Computed values

Compound & Space group & Case & Functional & Remark & Result & measured \\
\hline
CoO$_{3}$Ta & #148 & - & hybrid DFT (HSE06) & - & maximum atom-resolved spin moment 2.210 μB & - \\
InMnVF$_{6}$ & #163 & - & MS-B86bl & - & maximum atom-resolved spin moment 4.611 μB & - \\
Sr$_{2}$LuFeO$_{6}$ & #225 & +2% biaxial strain in the (001) plane & WC & not the ground state & maximum atom-resolved spin moment 2.388 μB & - \\
SrMnIn$_{3}$ & #221 & +2% uniaxial strain along [001], other dimensions held & DFT (LDA) & - & maximum atom-resolved spin moment 2.037 μB; strain energy E$_{s}$ 4.791 meV per atom; longitudinal stress in uniaxial tension (+) or compression (−) 2.995 GPa & - \\
MgVI4 & C2/m & spins up-up-down & LDA+U & - & maximum atom-resolved spin moment 2.734 μB; E − E(FM start) 17.31 meV per V atom & - \\
AmOCl & P4/nmm & - & DFT (r2SCAN) & - & maximum atom-resolved spin moment 6.009 μB & - \\
Mn$_{3}$Se$_{4}$Te$_{2}$ & #156 & neutral tellurium-on-selenium antisite defect ($\mathrm{Te_{Se}}$) (site 1 of 4), 36-atom cell & HISS & - & maximum atom-resolved spin moment 4.094 μB & - \\
VOCl & - & nanosheet, +4.8% biaxial strain in its plane & hybrid DFT (HSE06) & - & maximum atom-resolved spin moment 1.880 μB & - \\
SrVF6 & R-3m & +2% biaxial strain in the (11-20) plane, other dimensions held & revTPSS & - & maximum atom-resolved spin moment 0.917 μB & - \\
M-type GdTaO$_{4}$(1 1 0) & #15 & 4.8 Å film & N12 & - & maximum atom-resolved spin moment 6.720 μB & - \\
MnPdTe2 & R3m & - & hybrid DFT (HSE06) & - & maximum atom-resolved spin moment 4.236 μB & - \\
GdLiS$_{2}$ & #166 & on the lattice of GdInS2 & revPBE0 & - & maximum atom-resolved spin moment 6.862 μB & - \\
NiOF$_{3}$ & #12 & -1.6% uniaxial strain along [010] & hybrid DFT (HSE06) & - & maximum atom-resolved spin moment 2.158 μB & - \\
Mn$_{2}$GeBr$_{6}$ & #162 & P-31m order with 67% unlike pairs & rev-vdW-DF2 & - & maximum atom-resolved spin moment 4.389 μB & - \\
Ba$_{3}$RuO$_{6}$ & #12 & - & hybrid DFT (HSE06) & - & maximum atom-resolved spin moment 1.435 μB & - \\
AgCo$_{2}$BO$_{4}$ & #121 & - & PBEsol+SOC & not the ground state & maximum atom-resolved spin moment 2.484 μB; highest atom-resolved orbital moment m$_{L}$ in absolute value 0.129 μB & - \\
B-Nb$_{2}$O$_{5}$ & #15 & niobium-site rhenium ($\mathrm{Re_{Nb}}$), 1 in 8 & DFT (PBEsol) & doubtful: two programs disagree under PBEsol & maximum atom-resolved spin moment 0.577 μB & - \\
UCs$_2$I$_6$ & Fm$\bar{3}$m, cubic & - & rMS-RPBEl & - & maximum atom-resolved spin moment 2.137 μB & - \\
MnIrCl$_{6}$ & #5 & - & r²SCAN+rVV10 & - & maximum atom-resolved spin moment 4.065 μB & - \\
MgVF6 & C2/m & - & DFT (PBEsol) & - & maximum atom-resolved spin moment 0.897 μB & - \\
TbH$_{2}$O$_{2}$Cl(0 1 0) & #11 & 5.4 Å film & DFT (PBEsol) & not the ground state & maximum atom-resolved spin moment 5.823 μB & - \\
Ca$_{3}$NiMnO$_{6}$ & #167 & - & LAK & not the ground state & maximum atom-resolved spin moment 2.768 μB & ordered moment = 2.2 μB (for Mn, neutron powder diffraction) \\
Ba2CoB2O6 & R-3m & +3.6% biaxial strain in the (0001) plane & r²SCAN+SOC & - & maximum atom-resolved spin moment 2.685 μB; highest atom-resolved orbital moment m$_{L}$ in absolute value 0.430 μB & - \\
Gadox (Gd$_{2}$O$_{2}$S) & - & +1.5% biaxial strain in the (11-20) plane & HSE03 & - & maximum atom-resolved spin moment 6.849 μB & unstrained Gd2O2S (P-3m1): ordered moment = 6.78 μB (powder, for Gd, 1.8 K, magnetisation plateau above 12 T) \\
HfTiVTe6 & P3m1 & - & hybrid DFT (HSE06) & - & maximum atom-resolved spin moment 1.745 μB & - \\
RbKNaCuF6 & F-43m & - & r²SCAN+SOC & - & maximum atom-resolved spin moment 1.146 μB; highest atom-resolved orbital moment m$_{L}$ in absolute value 0.071 μB & - \\
LaCrCl3F3 & Fmm2 & - & hybrid DFT (HSE06) & - & maximum atom-resolved spin moment 2.583 μB & - \\
TiV$_{2}$CrN$_{4}$ & #74 & Imma order with 62% unlike pairs & hybrid DFT (HSE06) & doubtful & maximum atom-resolved spin moment 2.561 μB & - \\
SrCuO6I & P312 & - & r²SCAN+D4 & - & maximum atom-resolved spin moment 1.020 μB & - \\
MoVTe4 & P-6m2 & -3% uniaxial strain along [1-100] & B3LYP & - & maximum atom-resolved spin moment 1.317 μB & - \\
CuNiGe3O8 & Cm & -1.5% biaxial strain in the (100) plane & BEEF-vdW & - & maximum atom-resolved spin moment 1.601 μB; strain energy E$_{s}$ 5.634 meV per atom; avg. in-plane stress (+ = tension) -5.508 GPa & - \\
In$_{2}$MnHf$_{2}$S$_{6}$ & #12 & - & HLE16 & - & maximum atom-resolved spin moment 4.527 μB & - \\